compound, symmetry, case, method, calculated smallest direct gap [eV], experiment
tetragonal Ga2AlP3, "I-4m2, tetragonal", -, PBE, 1.785, -
wurtzite ZnS, "P63mc, hexagonal", -, rev-vdW-DF2, 2.202, "band gap = 3.91 eV (2H, 2 K, gap at Gamma)"
rhombohedral YOF, "R-3m, rhombohedral", -, GW (G0W0 from PBE), 7.159, band gap = 7.2 eV (powder)
cubic Cs2SiF6, "Fm-3m, cubic", -, GLLB-SC, 13.51, -
trigonal ordered Sc0.5Al0.5N, "P3m1, trigonal", +2.4% biaxial strain parallel to (0001), GW (G0W0 from PBE), 3.820, -
paraelectric LiNbO3, "R-3c, rhombohedral", -, rSCAN, 2.929, "LiNbO3 (R3c): smallest direct gap = 3.9 eV (single crystal, 298 K, direct transition)"
zincblende BP, "F-43m, cubic", +1.6% uniaxial deformation along [001], r2SCAN, 3.530, "BP (F-43m): smallest direct gap = 4.25 eV (film, photo- and electroreflectance)"
rhombohedral KYS2, "R-3m, rhombohedral", -, GW (G0W0 from PBEsol), 4.470, -
CaAl2Si2-type BaMg2As2, -, -, PBEsol, 1.479, -
trigonal ordered In0.5Ga0.5N, "P3m1, trigonal", -1.2% biaxial strain parallel to (0001), GLLB-SC, 1.075, "In0.5Ga0.5N (alloy, wurtzite, P63mc): band gap = 1.75 eV (film, 295 K, optical absorption)"
wurtzite CdS, "P63mc, hexagonal", -, PBEsol, 1.050, band gap = 2.42 eV (hexagonal)
cubic Ca3PCl3, "Pm-3m, cubic", +3% biaxial strain parallel to (001), r2SCAN+rVV10, 2.127, -
Ga2PSb, P-4m2, -, r2SCAN, 0.452, -
hexagonal ordered Ge0.75Si0.25, "P-6m2, hexagonal", -2% uniaxial deformation along [0001], LDA, 0.351, -
4H-SiC, -, +0.5% biaxial strain parallel to (0001), HSE06@PBE, 4.407, "unstrained SiC (3C, F-43m): smallest direct gap = 6.0 eV (298 K)"
trigonal ordered K0.5Na0.5Cl, "P-3m1, trigonal", +0.75% biaxial strain parallel to (0001), GW (G0W0 from PBE), 7.800, -
tetragonal LiBSiO4, "I-4, tetragonal", -, PBEsol, 6.963, -
orthorhombic PdSeS(010) slab, "Pca21, orthorhombic", slab thickness = 17.1 Å, HSEsol, 0.374, "bulk PdSeS (alloy, Pbca): band gap = 0.65 eV"
hexagonal K3Sb, -, -, HSE06@PBE, 0.951, band gap = 1.1 eV (α)
wurtzite ZnO, P63mc, +0.75% uniaxial strain along [0001], vdW-DF-cx, 0.734, "unstrained ZnO (hexagonal, P63mc): band gap = 3.3 eV"
BN, F-43m, -, PBEsol+D3(BJ), 8.761, "BN (hexagonal layered, P63/mmc): smallest direct gap = 6.36 eV (film, 300 K, photocurrent excitation spectroscopy)"
MoSe2, -, sheet, HSE06@PBE, 2.126, -
cubic NaH, "Fm-3m, cubic", -, GW (G0W0 from PBE), 7.035, -
K2AgP, Cmcm, -, WC, 1.240, -
orthorhombic BaPbO2, "Pma2, orthorhombic", +2% uniaxial deformation along [100], HSE06@PBE, 2.442, -
rhombohedral Sc2GaAlO6, "R3, rhombohedral", -, r2SCAN0, 7.800, -
rorisite (CaFCl), P4/nmm, at 4 GPa, r2SCAN0, 8.246, -
trigonal BaMg2Sb2, "P-3m1, trigonal", +0.8% biaxial strain parallel to (0001), mBJ, 2.021, -
antifluorite Na2S, -, +2% biaxial strain parallel to (001), GW (G0W0 from PBEsol), 4.074, -
Sr3Ti2HfO9, P4/mmm, -, LDA, 2.049, -
griceite (LiF), -, -, WC, 9.114, "band gap = 13.6 eV (direct, at zone centre)"
trigonal ordered Ge0.625Si0.375, "P3m1, trigonal", -, rSCAN, 0.746, -